Q: What does r²SCAN give for orthorhombic ZrReBe (Pnma)?
A: The mass density is 10.61 g/cm3, the energy above the convex hull of competing phases is 12 meV per atom, the cohesive energy Ec is 6.01 eV per atom and the Fermi-level density of states is 0.60 per eV per atom.

Q: What does PBEsol give for Zr3Hf (Pm-3m)?
A: The softest optical mode frequency at q = 0 (negative if unstable) is 100.6 cm-1 and the electron MFP at 300 K is 2.022 nm.

Task: estimate the PBE result for L12 LaPd3 (Pm-3m) (remark: without LO-TO splitting).
Answer: top zone-centre optical mode 155 cm-1

Task: estimate the PBE result for cubic osmium monosilicide (P213) (fixed CoSi cell).
Answer: softest optical mode frequency at q = 0 (negative if unstable) 163.9 cm-1

Task: estimate the r²SCAN result for orthorhombic CsAsTeO6 (Imma).
Answer: average volume per atom 13.4 Å^3/atom

Task: estimate the PBE result for tetragonal BaZnAsH (P4/nmm).
Answer: mass density 5.36 g/cm3, energy above the convex hull of competing phases -24 meV per atom and cohesive energy Ec 2.71 eV per atom

Q: What does LDA give for cubic Sc3AgN (Pm-3m) (fixed Sc3InN cell)?
A: The N(E) within ~0.2 eV of EF is 1.436 states/eV per atom.

Q: What does PBEsol give for GaAlN2 (R-3m)?
A: The c33 is 591.0 GPa, the c44 is 148.5 GPa, the Poisson's ratio (Voigt–Reuss–Hill average) is 0.209, the isotropic aggregate VP is 9.136 km s⁻¹, the aggregate shear-wave velocity VS is 5.543 km s⁻¹ and the Debye temperature from elastic wave velocities is 881.9 K.

Q: What does PET-MAD-S 1.6+D3(BJ) (machine-learned potential) give for a sheet of rhombohedral Sb2Se3 (R-3m) (1 layer)?
A: The energy of cleavage is 0.37 J/m².

Task: estimate the PBEsol result for cubic Rb2LiAlF6 (Fm-3m).
Answer: magnetization M 0.00 μ_B/atom

Task: estimate the r²SCAN result for monoclinic Ni3Fe3O8 (C2/m).
Answer: mass density 5.58 g/cm3, energy above the convex hull of competing phases 165 meV per atom and cohesive energy Ec 4.93 eV per atom

Measurements on LiAsSe2 (Cc) find a band gap of 1.11 eV (powder).
Task: estimate the HSE06 result for β-LiAsSe2.
Answer: calculated energy gap 1.12 eV